Calculated properties

We ran DFT (r2SCAN) on Au$_{5}$Zn$_{7}$ [C2/m] and found that its Au-5d N(E$_{F}$) per eV per Au atom is 0.056 and its Zn-3d N(E$_{F}$) per eV per Zn atom is 0.005. We ran DFT (r2SCAN) on Ti$_{5}$Ta$_{2}$Ir$_{2}$C$_{6}$ [R$\bar{3}$m] and found that its density is 10.22 g/cm³, its E$_{compound}$ − E$_{competing}$ phases is 125 meV atom⁻¹, its cohesion energy is 7.43 eV per atom and its total DOS at the Fermi energy is 0.35 per eV per atom. When Ba2Ag3InSb4 [P-4m2] is calculated with r2SCAN+rVV10, the real part of the dielectric function at 633 nm is 8.0 and the imaginary dielectric function ε$_{2}$(633 nm) is 14. When MoAg$_{2}$ [R$\bar{3}$m] is calculated with DFT (PBEsol), the ⟨ρλ⟩ (orientational average) is 6.919 10⁻¹⁶ Ω m², the ρλ figure of merit for basal-plane transport is 6.091 10⁻¹⁶ Ω m², the product of resistivity and electron mean free path along the c direction is 9.502 10⁻¹⁶ Ω m², the VRH Poisson's ratio is 0.404, the polycrystalline longitudinal elastic wave velocity v$_{l}$ is 4.448 km/s and the polycrystalline transverse sound velocity is 1.785 km/s. We ran Boltzmann equation in r2SCAN+rVV10, with Ta's mass set to 24.3 on Mg2TaN3 [Cmc21] (temperature: 300, mass of: Ta, mass: 24.3) and found that its share of κ$_{lat}$ due to interband phonon tunnelling at 300 K (r2SCAN, Boltzmann equation, mass substitution on one element) is 0.69 %, its Γ$_{4ph}$/Γ$_{total}$ of heat-carrying phonons at 300 K (r2SCAN, BTE, mass of one element changed) is 3.0 %, its mean free path Λ$_{50}$ at which the normalized cumulative κ$_{lat}$ reaches 0.5 (r²SCAN BTE, one element's mass modified, T = 300 K) is 98.3 nm, its κ$_{L}$ along a at 300 K (BTE, r2SCAN, one element's mass modified) is 44.27 W/m-K, its b-direction κ$_{ph}$ at 300 K from the Peierls–Boltzmann equation at the r²SCAN level, with one element assigned a different atomic mass is 48.47 W/m-K and its κ$_{ph}$ ∥ c (300 K, phonon BTE, DFT-r2SCAN, modified mass for one element) is 58.90 W/m-K. When Hf$_{4}$O [Pm$\bar{3}$m] is calculated with hybrid DFT (HSE06) (remark: doubtful: it includes the strain energy of another functional's geometry), the formation energy is -1.04 eV per atom. We ran rVV10 on C9F5N [P-1] and found that its min. optical phonon freq. at Γ (imag. as negative) is 29.79 cm-1. We ran SevenNet-0 (machine-learned potential) on CaAs$_{2}$ [C2/m] and found that its min. optical phonon freq. at Γ (imag. as negative) is 36.33 cm-1. When La$_{2}$Er$_{2}$Mg$_{2}$InAl [P$\bar{4}$m2] is calculated with DFT (r2SCAN), the formation energy is -0.34 eV per atom. When LiAlGe [F-43m] is calculated with r2SCAN + SOC (remark: The undoped crystal's own electrons and holes change the coefficient by 10 μV/K or more up to 10¹⁸ per cm³ at 300 K, up to 10¹⁹ at 600 K and up to 10²⁰ at 900 K, and the second set's often at heavier doping and lower temperature too. Those values hang on the gap, and on giving electrons and holes the same relaxation time. r2SCAN usually makes a gap too narrow. HSE06 gives these bands a gap of 0.35 eV), the Seebeck coefficient S of the undoped material at 300 K is -7 uV/K, the Seebeck coefficient S of the undoped material at 600 K is 9 uV/K and the Seebeck coefficient S of the undoped material at 900 K is 17 uV/K. We ran DFT (r2SCAN) on WRh$_{3}$Ga$_{2}$ [P4/mmm] and found that its real part of the dielectric function at 633 nm is -2.8 and its imaginary dielectric function ε$_{2}$(633 nm) is 27. We ran PBE0 on GaPSSe3 [P1] and found that its min. optical phonon freq. at Γ (imag. as negative) is 57.74 cm-1. We ran DFT (PBEsol) on HfZrSn2O8 [C2] and found that its formation energy is -2.58 eV per atom. When a-(Al$_{2}$O$_{3}$)$_{0.344}$(Y$_{2}$O$_{3}$)$_{0.183}$(SiO$_{2}$)$_{0.29}$(HfO$_{2}$)$_{0.183}$ is calculated with r2SCAN+rVV10 (remark: a learned potential made the glass), the density is 4.41 g/cm³. We ran BEEF-vdW on InAlS3 [C2/m] and found that its calculated band gap is 1.42 eV. We ran r2SCAN+rVV10 on InSnO2F [P4mm] and found that its Pugh ratio (K/G) is 2.58, its longitudinal wave velocity is 4.08 km/s, its transverse speed of sound is 2.06 km/s, its average speed of sound is 2.31 km/s, its Debye temperature is 278 K and its minimum lattice thermal conductivity is 0.74 W/m-K. When a N dopant on an O site (NO) in ZnInGaO$_{4}$ [R3m] (site 3a at 0 0 0.1) is calculated with r2SCAN with HSE06 band edges, the 0–0 transition energy for hole capture starting from charge state -1 is 2.38 eV, the reorganisation energy λ for hole capture by a centre of charge -1 is 0.81 eV, the average phonon energy for hole capture in charge state -1 is 52 meV, the lower bound on the HR factor for hole capture at charge -1 is 15.7, the classical barrier height E$_{b}$ for nonradiative h⁺ capture at q = -1 is 0.77 eV and the luminescence peak if a centre of charge -1 captures a hole radiatively is 1.57 eV. We ran r2SCAN+rVV10 on amorphous In70Si30 oxide (remark: a learned potential made the glass) and found that its harmonic phonon specific heat at 500 K is 0.498 J g⁻¹ K⁻¹ and its harmonic phonon specific heat at 600 K is 0.518 J g⁻¹ K⁻¹. We ran HSE12s on Mg3Hg3Se5Te [P3m1] and found that its calculated smallest valence-to-conduction band gap at the same k-point is 0.182 eV. When CaRh5As2 [Immm] is calculated with r2SCAN, at 300 K with vibrations, the mean atomic volume at T = 300 K (r²SCAN, lattice vibrations included) is 16.52 Å³ per atom. We ran DFT (r2SCAN) on Y$_{4}$W$_{2}$Zn$_{3}$C$_{3}$ [C2/c] and found that its electric field gradient V$_{zz}$ at W is 16.6 ×10²¹ V/m² and its η$_{Q}$(W) is 0.10. We ran hybrid DFT (HSE06) on Cs2In2Bi2O [C2/m] and found that its calculated band gap is 0.85 eV. When Ba2SrBiO6 [P-31c] is calculated with hybrid DFT (HSE06), the calculated band gap is 0.43 eV. We ran r2SCAN+U on CoTeO4 [P21/c] and found that its electron mass 4° off the c-axis is 0.38 m_0, its m$_{n}$* at 4° to the bc-plane normal is 0.45 m_0 and its electron mass parallel to the b-axis is 0.49 m_0. We ran DFT (r2SCAN) on PdCu4Zn [C2/m] and found that its CIELAB lightness L* is 84, its CIELAB red-green coordinate a* is 2, its color parameter b* is 6 and its C*$_{ab}$ is 6. We ran r2SCAN+rVV10 on Tl$_{3}$La$_{2}$NdSe$_{6}$ [C2/m] and found that its shortest Nd–Se bond length is 2.97 angstrom, its shortest La–Se bond length is 3.01 angstrom and its shortest Tl–Se bond length is 3.31 angstrom. We ran hybrid DFT (HSE06) on La$_{3}$CoGa$_{2}$O$_{9}$ [P$\bar{3}$m1] and found that its calculated band gap is 4.11 eV. We ran r2SCAN+rVV10 on Cu4ZrTe4 [I-42m] (at 600 K) and found that its lattice contribution to the thermal conductivity is 1.7 W/m-K, its isotopically pure κ$_{ph}$ is 1.7 W/m-K, its lattice thermal conductivity including grain-boundary scattering (100 nm grains) is 1.2 W/m-K, its thermal diffusivity due to phonons is 0.98 mm²/s, its isochoric heat capacity Cv is 1.68 MJ/(m³ K) and its mode-heat-capacity-weighted average anharmonic linewidth as a percentage of frequency is 6.8. We ran DFT (r2SCAN) on Fe$_{2}$CoPtN [P4/mmm] and found that its modulus of rigidity is 93.3 GPa, its Young's modulus is 244 GPa, its Poisson ratio (ν) is 0.31, its density is 11.2 g/cm³, its modulus of hydrostatic compression is 214 GPa and its universal elastic anisotropy (A$_{U}$) is 0.35. We ran r2SCAN+rVV10 shifted to the HSE06 gap on PbReO$_{4}$Cl [C2/m] and found that its refractive index n$_{b}$ at 589 nm is 1.95, its refractive index at 589 nm for light polarized nearly perpendicular to the ab plane is 2.07 and its 589 nm refractive index along an indicatrix axis inclined at 7° to a is 2.08. We ran DFT (r2SCAN) on Co4N [Pm-3m] (+1.5% biaxial strain in the (111) plane) and found that its cell parameter a is 3.722 angstrom, its density is 8.046 g/cm³, its mean nearest-neighbour distance is 2.010 angstrom, its minimum first-shell coordination distance d$_{min}$ of Co is 1.861 angstrom, its largest Co–ligand distance in the first coordination shell is 2.659 angstrom and its strain along the (111) plane normal is -1.571 %. In the lab, unstrained Co4N (Pm-3m) shows a = 3.738 Å. When Fe2CoIr3 [Cmmm] is calculated with DFT (r2SCAN), the magnetic moment is 0.00 μB/atom.